Simulation summary

With PBEsol+D3, we obtain for Ag2CdSiS4 (Pmn21) (+0.8% biaxial strain in the (010) plane) a calculated lowest direct band-gap energy E_dir of 1.273 eV. Measurements on unstrained Ag2CdSiS4 (Pmn21) find a band gap of 2.56 eV (powder, diffuse reflectance).
With AM05, we obtain for ordered SrS0.5Te0.5 (R3m) (at the lattice parameters of Ba2STe) a calculated lowest direct band-gap energy E_dir of 1.919 eV.
Calculations on Bi2In2S5O (P1) (-1.5% biaxial strain in the (010) plane) with vdW-DF-C09 yield a calculated lowest direct band-gap energy E_dir of 1.571 eV.
With r2SCAN+rVV10, we obtain for InSbSeTe2 (R-3m) a calculated lowest direct band-gap energy E_dir of 0.484 eV.
Calculations on BaAgSb (P63/mmc) with M05-2X yield a calculated lowest direct band-gap energy E_dir of 3.148 eV.
Calculations on ZrMo2O8 (C2/c) (-1.6% uniaxial strain along [010]) with B1WC yield a calculated lowest direct band-gap energy E_dir of 4.369 eV.
Calculations on the (110) surface of Ag2CdGeSe2Te2 (Fmm2) (9.2 Å film) with DFT-LDA yield a calculated lowest direct band-gap energy E_dir of 0.900 eV.
Calculations on silver antimony sulfide (AgSbS2) (Pnma) (-0.5% (010) biaxial strain) with HSE06 hybrid DFT yield a calculated lowest direct band-gap energy E_dir of 1.973 eV, a harmonic mean of the directional hole effective masses of 1.425 m_e, an E_strained − E_unstrained of 0.287 meV/atom and a mean biaxial stress (tension positive) of -0.318 GPa. In experiments on unstrained AgSbS2 (miargyrite, monoclinic, Cc), the band gap is 1.72 eV (powder, diffuse reflectance spectroscopy).
Calculations on HfS2 (P-6m2) with evGW@r2SCAN yield a calculated lowest direct band-gap energy E_dir of 2.196 eV and a median optical transition energy of 6.868 eV.
Calculations on C3H3N3S3 (P-1) (at 2 GPa) with HSE06+D3(BJ) yield a calculated lowest direct band-gap energy E_dir of 2.922 eV.
With PBEsol+D3(BJ), we obtain for Zn3P2O8 (P-1) (-2.25% uniaxial strain along [010]) a calculated lowest direct band-gap energy E_dir of 3.715 eV.
With r2SCANh, we obtain for Ag2ZnSiS4 (I-4) (-4.5% biaxial strain in the (001) plane, other dimensions held) a calculated lowest direct band-gap energy E_dir of 3.231 eV. In the lab, unstrained Ag2ZnSiS4 (monoclinic, Pc) shows a band gap of 3.28 eV (direct).